{"compound": "ZnAl10O16", "space_group": "R3m, no. 160", "system": "substitutional Li impurity at the Zn site", "method": "r2SCAN with HSE06 band edges", "remark": "further charges may be stable", "number of unpaired electrons per defect of charge 0": 1, "number of unpaired electrons per defect of charge -1": 0.00}
{"compound": "CaMn2C2", "space_group": "Fddd, no. 70", "method": "DFT (PBEsol)", "E_form [eV/atom]": -0.2}
{"compound": "Sr2Ru7O18", "space_group": "P-1", "method": "r2SCAN meta-GGA", "C11 [GPa]": 248, "C12 [GPa]": 93.5, "C13 [GPa]": 84.0, "C22 [GPa]": 244, "C23 [GPa]": 96.4, "C33 [GPa]": 167}
{"compound": "TiVO2", "space_group": "R-3m, no. 166", "method": "r2SCAN meta-GGA", "crystal density [g/cm³]": 5.18, "decomposition energy ΔE_d (compound minus competing phases) [meV/atom]": 126, "crystal binding energy relative to isolated atoms [eV/atom]": 6.21, "density of states at the Fermi energy [per eV per atom]": 0.43}
{"compound": "stephanite (Ag5SbS4)", "system": "(100) surface plane", "method": "r2SCAN+rVV10", "surface energy per unit area [J/m²]": 0.5}
{"compound": "ScTi3N4", "space_group": "Cmmm, no. 65", "method": "r2SCAN meta-GGA", "Sc 3d electron count per atom (filled states)": 1.6, "occupied Sc 3d band center relative to the Fermi level [eV]": -4.44, "Ti 3d electron count per atom (filled states)": 2.4, "occupied Ti 3d band center relative to the Fermi level [eV]": -3.99, "N 2p electron count per atom (filled states)": 4.2, "occupied N 2p band center relative to the Fermi level [eV]": -5.14}
{"compound": "film of cubic TiNiSn(110) on cubic BaSnO3(100), lattice match 3", "method": "r2SCAN+rVV10", "work of separation per unit area [J/m²]": 2.69, "minimum distance across the interface d_min [Å]": 1.86, "interface dipole [eV]": 0.593}
{"compound": "SmPdAs", "space_group": "P6_3mc, no. 186", "method": "HSE06 hybrid DFT", "n_i at room temperature [per cm³]": 2.7e+20, "n_i at 600 K [per cm³]": 3.4e+20, "n_i at 900 K [per cm³]": 4.3e+20}
{"compound": "HgTe", "space_group": "F-43m", "measured": "volume = 33.85 Å³/atom (diffraction)", "method": "vdW-DF2", "atomic volume [Å3/atom]": 41}
{"compound": "a-Mg0.6Sc0.4O1.2 on top of GaN", "method": "dielectric-dependent PBE0", "remark": "a learned potential made the glass", "theoretical band-gap energy of the gate insulator [eV]": 5.869}
{"compound": "CuAg4Au5", "space_group": "P4/mmm, no. 123", "method": "r2SCAN meta-GGA", "mean imaginary dielectric constant ε₂ due to interband transitions at wavelengths of 800 to 2500 nm": 9.2}
{"compound": "Sn5W8O22", "space_group": "P6_3/m, no. 176", "system": "excess electron self-trapped as a small polaron", "method": "r2SCAN meta-GGA", "remark": "the carrier may be free", "polaron binding energy [eV]": 0.20}
{"compound": "K4U3NpO12", "space_group": "Im-3m, no. 229", "method": "HSE06 hybrid DFT", "max abs(m) in Np atomic spheres [Bohr magnetons]": 1.83, "max abs(m) in U atomic spheres [Bohr magnetons]": 0.89}
{"compound": "BaGa4O7", "space_group": "Pmn2_1, no. 31", "system": "temperature: 600 K", "method": "r2SCAN meta-GGA", "3rd-order/2nd-order force ratio in percent for thermal displacements with classical statistics": 24, "4ph percentage of the scattering rate of heat-carrying modes": 26, "100 × κ_C/(κ_P + κ_C)": 51}
{"compound": "Ag3CuS2", "space_group": "R-3m, no. 166", "measured": "Ag3CuS2 (I41/amd): volume = 18.41 Å³/atom (diffraction)", "method": "SCAN+rVV10", "atomic volume [Å3/atom]": 24}
{"compound": "SiO2 (silica)", "space_group": "C2, no. 5", "measured": "SiO2 (P3221): volume = 13.03 Å³/atom (diffraction)", "method": "DFT (PBEsol)", "atomic volume [Å3/atom]": 17}